Computed values

Calculations on Ca₂AgIn₅ (space group I4/mmm) with DFT (r2SCAN) yield a Bader partial charge averaged over Ca sites of 1.31 e, a Bader partial charge averaged over Ag sites of -0.58 e and a Bader partial charge averaged over In sites of -0.41 e.
Calculations on the complex formed by an O-site vacancy and Cl incorporated on the O sublattice in alpha-Al₂O₃ with PBE0 yield a transition level ε(+3/+2) measured from the VBM of 3.71 eV, a transition level ε(+2/+1) measured from the VBM of 3.93 eV and a transition level ε(+1/0) measured from the VBM of 7.03 eV.
With DFT (r2SCAN), we obtain for V₅Se₄S₄ (space group C2/m) an opposite-spin valence band edge below the VBM of 0.24 eV and an opposite-spin conduction band edge above the CBM of 0.19 eV.
With DFT (r2SCAN), we obtain for YMgAl₃ (space group Cmcm) an intensity reflection coefficient at 450 nm of 66 %, an intensity reflection coefficient at 550 nm of 63 %, an intensity reflection coefficient at 633 nm of 58 % and an intensity reflection coefficient at 650 nm of 58 %.
With DFT (r2SCAN), we obtain for Ba₂B₂O₅ (space group P2₁/c) a Ba 5p PDOS per atom integrated over occupied states of 5.9, an occupied Ba 5p band center relative to the valence band maximum of -10.47 eV, a B 2p PDOS per atom integrated over occupied states of 1.1, an occupied B 2p band center relative to the valence band maximum of -4.09 eV, an O 2p PDOS per atom integrated over occupied states of 5.1 and an occupied O 2p band center relative to the valence band maximum of -2.28 eV.
With r²SCAN shifted to the HSE06 gap, we obtain for BaCa(HPO4)2 (space group P21/c) a static index of refraction (electronic only) of 1.64, an ε_∞ of 2.70, a n(589 nm) of 1.65, a long-wavelength birefringence of 0.020, a Δn(589 nm) of 0.020 and an Abbe number of 77.
Calculations on ZnO(001) surface (space group Pbca) (8.4 Å thick) with optB88-vdW (remark: doubtful: it includes the strain energy of another functional's geometry) yield an E_surf of 1.5 J/m^2.
With DFT (r2SCAN), we obtain for RhZn5 (space group Cmmm) a second-order elastic constant C44 of 79.7 GPa, a second-order elastic constant C55 of 82.3 GPa and a second-order elastic constant C66 of 49.5 GPa.
With rVV10, we obtain for C₃Br₃N₃ (space group C2/c) (remark: without LO-TO splitting) a highest-frequency Γ mode without LO–TO splitting of 1412 cm-1. In experiments on C3Br3N3 (Pmmn), the highest zone-centre phonon is 2190 cm⁻¹ (polycrystal, 78 K, Raman).
With DFT (r2SCAN), we obtain for MgMnTiS4 (space group Imma) (remark: without LO-TO splitting) a highest-frequency Γ mode without LO–TO splitting of 370 cm-1.
Calculations on the (114) surface of Mn7Si2B6 (space group I-4m2) with DFT (r2SCAN) yield an E_surf of 2.2 J/m^2.
Calculations on Ag₂AuAl (space group I4/mmm) with DFT (r2SCAN) yield a η_Q(Ag) of 0.00, a principal component of the electric field gradient at the aluminum site of 0.51 ×10²¹ V/m², a η_Q(Al) of 0.00, an Al quadrupolar coupling magnitude of 1.82 MHz and a highest-frequency Al NQR line of 0.546 MHz.